{"compound": "ordered AgTe0.5Se0.5S", "space_group": "Cc, monoclinic", "method": "r²SCAN+rVV10", "m_h* along b [m0]": 0.77, "hole eff. mass (2° from [101]) [m0]": 1.6, "hole eff. mass (8° from [10−1]) [m0]": 2.9}
{"compound": "Ta6Sc30N35S", "space_group": "Cm, monoclinic", "system": "spin-restricted", "method": "r²SCAN", "V/N [Å³/atom]": 11.3}
{"compound": "Mg(0001)/Pb(111) interface", "method": "r²SCAN+rVV10", "work of separation W_sep [J/m^2]": 1.09, "shortest interatomic distance across the interface [angstrom]": 3.08, "V_CPD [eV]": 0.244}
{"compound": "ZrRh2Ga", "space_group": "Immm", "method": "PET-MAD-S 1.6 (machine-learned potential)", "maximum zone-centre phonon frequency ω_max of the modelled cell [cm^-1]": 223.2}
{"compound": "NpIn2KI6", "space_group": "R3, rhombohedral", "method": "r²SCAN+rVV10", "E above hull [meV per atom]": 64, "cohesive energy per atom [eV/atom]": 3.04, "density ρ [g/cm^3]": 4.60, "formation energy E_f calculated with spin–orbit coupling (SOC) [eV/atom]": -1.017}
{"compound": "BaZnO2", "space_group": "P3121", "method": "HISS", "V/N [Å³/atom]": 16.6, "experimental value": "volume 16.84 Å³/atom (diffraction)"}
{"compound": "ZrScMgS4", "space_group": "Imma, orthorhombic", "method": "r²SCAN", "interband imaginary permittivity ε″ at 3 eV": 2.5, "interband imaginary permittivity ε″ at 5 eV": 4.6}
{"compound": "NpLaN3", "space_group": "Imma, orthorhombic", "method": "r²SCAN", "absolute local spin moment on Np including SOC [Bohr magnetons]": 1.12}
{"compound": "Ga3Ba2Ge", "space_group": "Pmm2, orthorhombic", "method": "r²SCAN", "elastic modulus c44 [GPa]": 31.8, "elastic modulus c55 [GPa]": 42.3, "elastic modulus c66 [GPa]": 32.1}
{"compound": "ordered Mg0.75Hg0.25Se", "space_group": "P-43m, cubic", "system": "selenium vacancy defect (v_Se)", "method": "HSE06", "remark": "further charges may be stable", "(2+/0) level relative to the valence band maximum [eV]": 1.37, "(2+/0) level's depth below the conduction band minimum [eV]": 0.96}
{"compound": "FeTaO4", "space_group": "C2/m", "method": "r²SCAN+U shifted to the HSE06 gap", "589 nm refractive index along an indicatrix axis inclined at 5° to a": 2.10, "index of refraction for b-polarized light (589 nm)": 2.15, "n (λ = 589 nm, E nearly ⊥ ab)": 2.18}
{"compound": "Ni3Au on amorphous HfO2", "method": "r²SCAN", "remark": "a learned potential made the glass; this method failed a lab check: effective work function on HfO₂", "effective work function (EWF) [eV]": 4.41}
{"compound": "L12 PtFe3", "method": "HSE06, corrected for spin-orbit coupling", "ΔE_f [eV/atom]": -0.27}
{"compound": "CuAsSe", "space_group": "Pbcn, orthorhombic", "method": "r²SCAN", "elastic modulus c11 [GPa]": 123, "elastic modulus c12 [GPa]": 50.0, "elastic modulus c13 [GPa]": 40.5, "elastic modulus c22 [GPa]": 113, "elastic modulus c23 [GPa]": 39.7, "elastic modulus c33 [GPa]": 116}
{"compound": "Ir2CaSi2", "space_group": "P4/nmm, tetragonal", "method": "r²SCAN", "width of the hyperbolic region [eV]": 0.00, "mean ε2 over 800–2500 nm (interband only, no Drude term)": 37}
{"compound": "BaSc3B4O12", "space_group": "R32, rhombohedral", "method": "r²SCAN", "root-mean-square displacement of Ba along one axis at 0 K [angstrom]": 0.038, "root-mean-square displacement of Sc along one axis at 0 K [angstrom]": 0.044, "root-mean-square displacement of B along one axis at 0 K [angstrom]": 0.053, "root-mean-square displacement of O along one axis at 0 K [angstrom]": 0.060}
{"compound": "α-quartz GeO2", "system": "vacancy–hydrogen complex (v_Ge–H_i)", "method": "HSE06", "remark": "v_Ge–H_i(+1) can rearrange into a lower defect; v_Ge–H_i can rearrange into a lower defect", "net spin moment at charge +1 [Bohr magnetons]": 0}
{"compound": "FeZr6Te2", "space_group": "P-62m, hexagonal", "method": "r²SCAN", "calculated band gap [eV]": 0.00}
{"compound": "TiN(100) contact on MgAl2O4(100)", "method": "r²SCAN+rVV10 with HSE06 band edges", "remark": "this method failed a lab check: a barrier's change between two metals on one substrate", "n-type Schottky barrier height [eV]": 2.55, "p-type Schottky barrier height [eV]": 4.72}
{"compound": "C6H8O4Zn", "space_group": "P2/c, monoclinic", "method": "r²SCAN+rVV10", "number of electrons in occupied 3d states per Zn atom": 9.9, "Zn 3d-band center vs. VBM (occupied states) [eV]": -3.78, "number of electrons in occupied 1s states per H atom": 0.7, "H 1s-band center vs. VBM (occupied states) [eV]": -4.00, "number of electrons in occupied 2p states per C atom": 2.7, "C 2p-band center vs. VBM (occupied states) [eV]": -4.11}
{"compound": "Ga3Co4Ge", "space_group": "P4/mmm, tetragonal", "method": "SevenNet-l3i5 (machine-learned potential)", "V/N [Å³/atom]": 12.1}
{"compound": "amorphous Ti65Pb19Nb16 oxide", "method": "r²SCAN+rVV10", "remark": "a learned potential made the glass; this method failed its lab check; its conductivities tend to be low", "Allen-Feldman thermal conductivity at 300 K [W m⁻¹ K⁻¹]": 0.873, "300 K thermal diffusivity [mm²/s]": 0.361}
{"compound": "WCaLiF8", "space_group": "I-4, tetragonal", "method": "r²SCAN+U", "in-plane electron effective mass m*_ab [m0]": 3.9}
{"compound": "MgZnS2", "space_group": "P-4m2", "method": "r²SCAN", "calculated largest energy gap near the Fermi level [eV]": 3.226, "calculated energy of the lowest unoccupied state relative to the highest occupied state [eV]": 3.226}